At the r²SCAN level, tetragonal PtSrH4 in P4/mmm shows a volume per atom of 12.9 Å3/atom.
When SnSe (Fm-3m) is measured, the volume is 27.27 Å³/atom (diffraction). According to rev-vdW-DF2, beta-SnSe in Cmcm has a volume per atom of 26.8 Å3/atom.
At the PBEsol level, trigonal AlGaBP3 in P3m1 shows a volume per atom of 17.3 Å3/atom.
As measured, TiCu2Rb2S4 (P42/mcm) has a volume of 22.95 Å³/atom (153 K, diffraction). At the r²SCAN level, tetragonal TiCu2Rb2S4 in P42/mcm shows a volume per atom of 23.1 Å3/atom.
At the rSCAN level, rhombohedral MoTa2B6 in R-3m shows a volume per atom of 9.0 Å3/atom.
At the r²SCAN+rVV10 level, rhombohedral SnCdCl6 in R-3 shows a volume per atom of 24.3 Å3/atom.
According to r²SCAN+rVV10, Ba3H4I2 in P3m1 has a volume per atom of 25.3 Å3/atom.
Experimentally, unstrained CaS (Fm-3m) has a volume of 23.03 Å³/atom (diffraction). At the LDA level, NaCl-type CaS ((111) in-plane biaxial strain of +0.8%) shows a volume per atom of 21.8 Å3/atom.